Electron carriers in RbTmS2 (R-3m) was studied in r²SCAN with spin–orbit coupling, where its maximum PF/τ at 300 K equals 12 ×10¹⁰ W/(m K² s), its maximum PF/τ at 600 K equals 33 ×10¹⁰ W/(m K² s) and its maximum PF/τ at 900 K equals 60 ×10¹⁰ W/(m K² s).
Fr2NiI5 (I4mm) was studied in r²SCAN+U+rVV10, where its Ni magnetic moment equals 1.29 μ_B.
Within r²SCAN, KLa2NbO6 (C2/m) (+3% biaxial strain in the (010) plane, other dimensions held) is found to have a calculated E_gap of 4.15 eV.
Within SevenNet-l3i5 (machine-learned potential), a neutral P-on-Sb antisite (next to 4 Ga) in Ga3AlP2Sb2 (Pm) (32-atom cell, from the pure elements) is found to have an energy of formation of -0.54 eV.
Within HSE, MgBeSbH (P3m1) is found to have a frequency of the lowest Γ-point optical mode (negative values denote imaginary frequencies) of 68.35 1/cm.
Within r²SCAN+rVV10, a two-dimensional (2D) nanosheet of HfSnSSe3 (Pm) (thickness of 3 layers) is found to have a cleavage energy of 0.30 J/m^2.
VMo2Mn6Si3 (C2/m) was studied in HISS, where its calculated E_gap equals 0.00 eV.
As measured, GaTe (C2/m) has a volume of 29.94 Å³/atom (diffraction). Within HSE, rock-salt gallium(II) telluride (Fm-3m) is found to have an atomic volume of 25.1 A^3/atom.
Within r²SCAN+U, CaCoSi4O10 (Ccce) (T = 300 K) is found to have a ρc_v of 2.10 MJ/(m³ K).
Within r²SCAN+rVV10, CsRbNaBi (P-3m1) is found to have a minimum sodium–bismuth bond distance d_min of 3.36 Å, a minimum rubidium–sodium bond distance d_min of 3.83 Å and a minimum cesium–bismuth bond distance d_min of 3.95 Å.
TaRu3Al2 (P4/mmm) was studied in HSE, where its atomic volume equals 14.0 A^3/atom.
Within PET-OMat-S (machine-learned potential), CoRhAs2 (Pmn21) is found to have a S-wave velocity of the polycrystalline material of 2.623 km/s and a Debye temperature (elastic) of 356.2 K.
Sr2RhSnO6 (P21/c) was studied in HSE, where its maximum magnitude of the atomic-sphere moment μ(Rh) equals 0.58 μ_B.
TaSi3C2Ge2 (P-4m2) was studied in r²SCAN, where its atomic volume equals 14.6 A^3/atom.
An O-site vacancy in zinc silicate phase III (4c site at fractional coordinates (0.39, 0.25, 0.86), growth optimized for forming this defect) was studied in r²SCAN with HSE06 band edges (remark: further charges may be stable), where its E_form at the VBM (q = +2) equals -2.43 eV, its E_form at the VBM (q = +1) equals 0.19 eV and its E_form at the VBM (q = 0) equals 1.93 eV.
Sr4SiP4 (P42/nmc) (at 600 K) was studied in r²SCAN+rVV10, where its grain-interior phonon thermal conductivity parallel to a at 100 nm grain size equals 1.4 W/m·K, its κL along b in a single 100 nm grain equals 1.4 W/m·K and its lattice contribution to the thermal conductivity along c within one grain of size 100 nm equals 1.4 W/m·K.
Within r²SCAN, Ni6AlGe (P4/mmm) is found to have an occupation n_3d per Ni atom of 8.9, a centre of gravity of the occupied Ni 3d states with respect to the Fermi energy of -1.91 eV, an occupation n_3p per Al atom of 2.5, a centre of gravity of the occupied Al 3p states with respect to the Fermi energy of -4.14 eV, an occupation n_4s per Ge atom of 1.5 and a centre of gravity of the occupied Ge 4s states with respect to the Fermi energy of -10.05 eV.
SrZn2GaSi (I4mm) was studied in r²SCAN, where its ε2 at 0.5 eV excluding the intraband (Drude) term equals 21, its ε2 at 0.75 eV excluding the intraband (Drude) term equals 16, its ε2 at 1 eV excluding the intraband (Drude) term equals 10, its ε2 at 1.25 eV excluding the intraband (Drude) term equals 12, its ε2 at 1.5 eV excluding the intraband (Drude) term equals 18 and its ε2 at 2 eV excluding the intraband (Drude) term equals 19.
The (001) surface of Ba2NbN3 (C2/c) (13.1 Å film) was studied in GGA-PBEsol, where its surface EA equals 1.88 eV.
Fe2Co2Al3Si (P4/mmm) (+2% uniaxial strain along [001]) was studied in GGA-PBEsol, where its atomic volume equals 11.2 A^3/atom.
Lu2Sc2Cu4O4Se3S (I4mm) was studied in GGA-PBEsol (remark: doubtful), where its electron effective mass m* equals 0.26 m_0.
Within r²SCAN, U2Pt2Sn (P42/mnm) is found to have a crystallographic density Dx of 14.5 g/cm^3.
BaMgPH (P63mc) (-3% biaxial strain in the (0001) plane, other dimensions held) was studied in GGA-PBEsol, where its frequency of the lowest Γ-point optical mode (negative values denote imaginary frequencies) equals 70.49 1/cm, its average high-frequency dielectric constant equals 7.325 and its orientationally averaged refractive index in the long-wavelength limit equals 2.706.
Within HSE, K3Sr2TcO6 (C2/m) is found to have a calculated E_gap of 1.76 eV.
Within r²SCAN, Sc5Ni4Ge6 (Immm) is found to have a net spin moment of 0.00 μB/atom.
Within r²SCAN and r²SCAN+rVV10, MgHgSe2 (R3m) is found to have an electronic contribution to the dielectric constant of 7.18, an ionic dielectric constant of 5.72, a n of 2.68, a Δn of 0.187, a below-gap reflectance of 0.208 and an electronic polarisability of 17.7 Å³ per formula unit.
Within r²SCAN+U, Sr2NiO4 (Fd-3m) is found to have a modulus of rigidity of 35.8 GPa, a Young's modulus E of 96.1 GPa, a transverse contraction ratio of 0.34, a crystallographic density Dx of 4.61 g/cm^3, a bulk modulus under hydrostatic loading of 102 GPa and an A^U of 0.93.
Pd19PtAl8 (C2) was studied in SOGGA, where its electronic density of states near the Fermi level (within about 0.4 eV) equals 0.380 states/eV per atom.
The (2-1-13) surface of HfGeCl6 (R3) was studied in r²SCAN, where its γ_surf equals 0.07 J/m^2.
Within r²SCAN, Ni5Pt4Cu4 (I4/m) is found to have a ΔHf of -0.09 eV/atom.
Within HSE, Si3GeSn2 (I-4m2) is found to have a calculated E_gap of 0.92 eV.
K4Ca(CN2)3 (R-3m) was studied in HSE, where its calculated minimum direct band gap equals 4.62 eV.